First-principles data

* Ba₃B₂O₆ (space group C2/m, #12): r²SCAN mean Bader charge on barium atoms 1.61 e, mean Bader charge on boron atoms 2.39 e, mean Bader charge on oxygen atoms -1.60 e
* lanthanum bismuth oxide LaBiO₃ (space group C2/c, #15): r²SCAN modulus of rigidity 20.7 GPa, Young's modulus 54.5 GPa, Poisson's ratio 0.32, volumetric mass density 6.83 g/cc, K 45.3 GPa, A^U 1.9
* Mg₅Zn₄ intermetallic (space group P6₃/mcm, #193): r²SCAN ε_2^inter(0.5 eV) 195, ε_2^inter(0.75 eV) 122, ε_2^inter(1 eV) 57, ε_2^inter(1.25 eV) 36, ε_2^inter(1.5 eV) 25, ε_2^inter(2 eV) 14
* LaSiBO₅ stillwellite (space group P3₁, #144), magnesium atom occupying a lanthanum lattice site (Mg_La): DD-RSH-CAM (remark: further charges may be stable) acceptor level (0/−1) above E_v 2.13 eV, acceptor level (0/−1) below E_c 7.04 eV
* portlandite CaO₂H₂: r²SCAN+D4, Reuss's bound, as under hydrostatic pressure bulk modulus K 37 GPa [experiment: bulk modulus = 39.6 GPa (trigonal portlandite (brucite group), single crystal, Brillouin spectroscopy)]
* Ce₂SiS₅ (space group P2₁/c, #14): r²SCAN magnetic moment 0.06 Bohr magnetons per atom
* TiMn₄Al₃ intermetallic (space group P4/mmm, #123): r²SCAN absorption cross section per unit volume of a small sphere in water from 400 to 700 nm 16 μm²/μm³, absorption cross section per unit volume of a small sphere in water from 700 to 1350 nm 6.7 μm²/μm³
* La5MgCo2 (space group Immm): r²SCAN mean Bader charge on lanthanum atoms 0.76 e, mean Bader charge on magnesium atoms -0.68 e, mean Bader charge on cobalt atoms -1.56 e
* ruthenium molybdenum selenide RuMo₂Se₄ (space group P1̄, #2), holes: r²SCAN with spin–orbit coupling (remark: The undoped crystal's own electrons and holes change the coefficient by 10 μV/K or more up to 10¹⁸ per cm³ at 600 K and up to 10¹⁹ at 900 K, and the second set's often at heavier doping and lower temperature too. Those values, of which some even have their sign reversed, hang on the gap, and on giving electrons and holes the same relaxation time. r2SCAN usually makes a gap too narrow. HSE06 gives these bands a gap of 0.85 eV) maximum PF/τ at 300 K 5.2 ×10¹⁰ W/(m K² s), maximum PF/τ at 600 K 14 ×10¹⁰ W/(m K² s), maximum PF/τ at 900 K 23 ×10¹⁰ W/(m K² s)
* Fe₂Ni intermetallic (space group Cmmm, #65): vdW-DF2 cell volume per atom 12.2 Å³ per atom
* CdAg₂SiSe₂S₂ (space group C2, #5), (001) face, top layer half a plane of Cd, then Se, from the bulk band edges: r²SCAN surface ionization potential (IP) 5.54 eV
* Sr4CuZnW2O12 (space group P4/m): r²SCAN shifted to the HSE06 gap direct absorption onset at α = 1 μm⁻¹ 3.23 eV, theoretical absorption edge offset above E_g 0.26 eV, direct absorption onset at α = 10 μm⁻¹ 3.44 eV, α_dir(589 nm) 0.00 per μm, ideal PCE at 0.5 μm absorber thickness (direct transitions only) 2.4 %
* NiRhIr (space group Imm2): r²SCAN (remark: metallic, and in good metals electrons carry most of the heat) B/G 2.04, v_l 5.68 km/s, speed of sound (transverse waves) 3.09 km/s, average speed of sound 3.45 km/s, Debye temperature (Θ_D) 438 K, amorphous limit of the lattice thermal conductivity 1.2 W/m-K
* gold fluoride AuF₂ (space group Immm, #71): r²SCAN+rVV10 magnitude of the Au spin magnetic moment with spin-orbit coupling 0.45 μB
* C₁₂H₁₆Cl₃N₈Rh (space group P1̄, #2): r²SCAN+rVV10 E_hull 250 meV/atom, cohesive energy per atom 4.59 eV atom⁻¹, volumetric mass density 1.88 g/cc
* iron manganese sulfide FeMnS₃ (space group P2₁/m, #11): PET-OMat-S (machine-learned potential) ΔH_f -0.50 eV atom⁻¹
* orthorhombic CuTe(001)/rhombohedral KLaTe₂(0001): r²SCAN+rVV10 (remark: this method failed a lab check: work of separation) ideal work of separation 0.30 J m⁻²
* LiH4WNS4 (space group I-4): HSE06+D3 (remark: without LO-TO splitting) highest Γ-point phonon frequency 3418 cm⁻¹
* bismuth nickel selenide BiNiSe (space group Pmn2₁, #31): r²SCAN stiffness matrix element C11 131 GPa, stiffness matrix element C12 60.1 GPa, stiffness matrix element C13 45.5 GPa, stiffness matrix element C22 133 GPa, stiffness matrix element C23 59.8 GPa, stiffness matrix element C33 142 GPa
* Sr₂Mg₆Zn intermetallic (space group C2/m, #12): r²SCAN electron occupation of the 3d subshell per zinc atom 10, mean energy of the filled zinc 3d states measured from the Fermi level -7.09 eV
* YGa2Al2 (space group I4/mmm): r²SCAN ρλ figure of merit along the worst transport axis 14.0 ×10⁻¹⁶ Ω m²
* ordered In₀.₅Ga₀.₅Se (space group P6̄m2, #187), lead atom occupying a gallium lattice site (Pb_Ga) (next to 1 In and 3 Se), 1 out of 12: DFT-LDA theoretical ε(lowest unoccupied) − ε(highest occupied) 0.000 eV
* potassium tantalum molybdenum oxide K₃Ta₂MoO₉ (space group C2/m, #12): r²SCAN+U density-of-states mass of conduction electrons 1.4 m_e, effective density of states at the conduction band edge at 300 K 4.4e+19 cm⁻³, energy offset of the next same-spin conduction band 0.04 eV, m_h* 1.6 m_e, hole density-of-states effective mass 4.2 m_e, effective density of states in the valence band at 300 K 2.1e+20 cm⁻³
* ZnAs2 (space group P43212), As vacancy, site 8b at 0.0 0.98 0.87: HSE donor level (+1/0) above E_v 0.61 eV, donor level (+1/0) below E_c 1.12 eV, acceptor level (0/−1) above E_v 0.99 eV, acceptor level (0/−1) below E_c 0.74 eV
* Pd₃Ag₂Sn intermetallic (space group P2/m, #10): GGA-PBEsol bulk modulus K 152 GPa
* Al₂In₄P₃As₃ (space group P3m1, #156), at 4 gigapascals: r²SCAN lowest optical phonon frequency at Γ (imaginary shown as negative) 30.98 cm⁻¹
* Cd₂Hg₂S₃Te (space group R3m, #160): r²SCAN ΔH_f -0.48 eV atom⁻¹
* C₁₂H₂₄MnN₆O₈ (space group P1̄, #2): r²SCAN with spin–orbit coupling spin magnetization μ₀M 0.13 T
* magnesium indium aluminum oxide MgInAlO₄ (space group R3m, #160), ε_[0001] = +3%, uniaxial: PET-MAD-S 1.6+D3(BJ) (machine-learned potential) cell volume per atom 11.2 Å³ per atom
* MnNbCo₄ intermetallic (space group Pmma, #51), periodic 2/2 multilayer: MACE-MPA-0 (machine-learned potential) Voigt–Reuss–Hill shear modulus 71.83 GPa, VRH-averaged elastic modulus E 189.8 GPa, Hill-averaged Poisson ratio 0.322, longitudinal sound velocity v_l (polycrystalline) 5.652 km/s, transverse elastic wave velocity in the polycrystal 2.899 km/s, Debye temperature from elastic wave velocities 417.4 K
* palladium gold germanide Pd₂AuGe₄ (space group R3̄m, #166): r²SCAN modulus of rigidity 18.9 GPa, Young's modulus 53.7 GPa, Poisson's ratio 0.42, volumetric mass density 9.14 g/cc, K 110 GPa, A^U 1.3
* lanthanum molybdenum oxide La₂MoO₆ (space group I4₁/acd, #142), absolute temperature 600 K: r²SCAN frequency below which phonons contribute 50% of κ_L 73 cm⁻¹, frequency below which phonons contribute 90% of κ_L 465 cm⁻¹